Calculated properties

1. CuAlGeTe4 (I-4), 300 K: r2SCAN+rVV10 size of cubic forces relative to harmonic forces in per cent for classical thermal motion 19, four-phonon scattering as a percentage of all scattering of heat-carrying phonons 9, coherence contribution to lattice thermal conductivity in percent 1
2. LaCdPS (R-3m): mBJ calculated minimum direct energy gap 1.551 eV
3. Li3Fe(CO3)(PO4) (P21/m): r2SCAN+U heat of formation -2.21 eV atom⁻¹
4. Tl2SnS3 (C2/m): DFT-PBE heat of formation -0.40 eV atom⁻¹
5. BaSc2Bi2 (I4/mmm): r2SCAN+rVV10 450 nm reflectance 34 %, 550 nm reflectance 37 %, 633 nm reflectance 38 %, 650 nm reflectance 37 %
6. Ca3Ir2Ge4 (C2/m): DFT-r2SCAN 450 nm reflectance 43 %, 550 nm reflectance 44 %, 633 nm reflectance 43 %, 650 nm reflectance 44 %
7. In2Ge2O7 (C2/m), at 9 GPa: DFT (LDA) volume 11.9 Å^3/atom; vs observed: In2Ge2O7 (C2/m) at ambient pressure: volume 12.54 Å³/atom (diffraction)
8. SnSi2S6 (C2/c): r2SCAN shifted to the HSE06 gap E_onset (direct absorption, α = 1/μm) 2.97 eV, calculated absorption edge offset above Eg 0.24 eV, E_onset (direct absorption, α = 10/μm) 3.25 eV, absorption coefficient at 589 nm from direct transitions 0.00 per μm, maximum theoretical PV efficiency for a 0.5-micrometer-thick absorber (direct absorption only) 4.5 %
9. TiWInC (P63mc): PET-OMat-S (machine-learned potential) volume 14.8 Å^3/atom
10. BaCeTcN4 (P21/m): DFT-HSE06 calculated band gap 1.82 eV
11. AgH3C5O3S (P-1): DFT-r2SCAN highest phonon frequency ω_max 3241 cm-1, phonon band center 884 cm-1, θD (from mean phonon frequency) 1696 K, largest phonon band gap 1562 cm-1, ZPE 164.4 meV atom⁻¹, gravimetric heat capacity at constant volume (298 K) 0.603 J/(g K)
12. CuGePS (R3m), electrons: HSE06 + SOC Seebeck coefficient at 600 K and a carrier concentration of 1e+18 cm⁻³ -549 μV/K, Seebeck coefficient at 600 K and a carrier concentration of 1e+19 cm⁻³ -369 μV/K, Seebeck coefficient at 600 K and a carrier concentration of 1e+20 cm⁻³ -185 μV/K, Seebeck coefficient at 600 K and a carrier concentration of 1e+21 cm⁻³ -69 μV/K
13. Ga2AlSbTe6 (R-3m): r2SCAN+rVV10 heat of formation -0.22 eV atom⁻¹
14. Nd3Co13B2 (P6/mmm): DFT-r2SCAN D(EF) 0.89 per eV per atom
15. Bi2CuSnSe5 (Cmc21): r2SCAN+rVV10 DOS-weighted average of E − EF over occupied Sn 5s states -6.56 eV, Sn 5p orbital occupancy per atom 1.9, Se 4p orbital occupancy per atom 4.6, DOS-weighted average of E − EF over occupied Se 4p states -3.25 eV
16. MnGa2Br4Cl4 (C2/m): r2SCAN+U+rVV10 calculated lowest direct bandgap 3.72 eV
17. ScTiIrGa (P4mm): DFT-r2SCAN total DOS at the Fermi energy calculated with SOC 0.74 per eV per atom
18. Al2S3 (Cmc21), temperature: 300: Boltzmann equation in the hybrid HSE06 average lattice thermal conductivity at 300 K from the Boltzmann transport equation (HSE06) 10.87 W m-1 K-1, smallest eigenvalue of the HSE06 κl tensor at 300 K 8.70 W m-1 K-1, highest-to-lowest directional ratio of lattice thermal conductivity κl at 300 K obtained by solving the BTE with HSE06 1.53, average phonon linewidth-to-frequency ratio at 300 K from the Boltzmann transport equation with HSE06 0.95 %, relative weight of the Wigner coherence term in κ_lat at 300 K (BTE with the HSE06 hybrid functional) 1.47 %
19. EuMoCoP2 (I-4m2): MACE-MPA-0 (machine-learned potential) (remark: without LO-TO splitting) highest phonon wavenumber at q = 0 (without LO–TO splitting) 380 cm-1
20. Ba4LaPu3O12 (Im-3m): DFT-r2SCAN total DOS at the Fermi energy calculated with SOC 0.76 per eV per atom
21. Ca2AgGe3 (Fddd): DFT-r2SCAN calculated band gap 0.00 eV
22. Ba2BiSbO6 (R-3), Sb on Bi's site: r2SCAN with HSE06 band edges no-phonon line energy for electron trapping by the defect in charge state +1 1.65 eV, Franck-Condon shift dFC for capture of an electron by a center of charge +1 0.78 eV, mean phonon energy Eph for capture of an electron by the +1 charge state 59 meV, lower bound to the Huang-Rhys S factor for electron capture at a centre in charge state +1 13.2, classical CC-diagram barrier to nonradiative electron trapping by a defect of charge +1 0.25 eV, emission peak energy for radiative electron capture in charge state +1 0.87 eV
23. Cu2ZnSnO4 (Pmm2), Ga incorporated on the Zn sublattice, 1 in every 4 substituted: PET-OMat-S (machine-learned potential) (remark: doubtful: it includes the strain energy of another functional's geometry) substitutional energy -0.33 eV
24. Hf4Nb2Sn3C3 (C2/c): DFT-r2SCAN resistivity × MFP, worst axis 33.9 ×10⁻¹⁶ Ω m²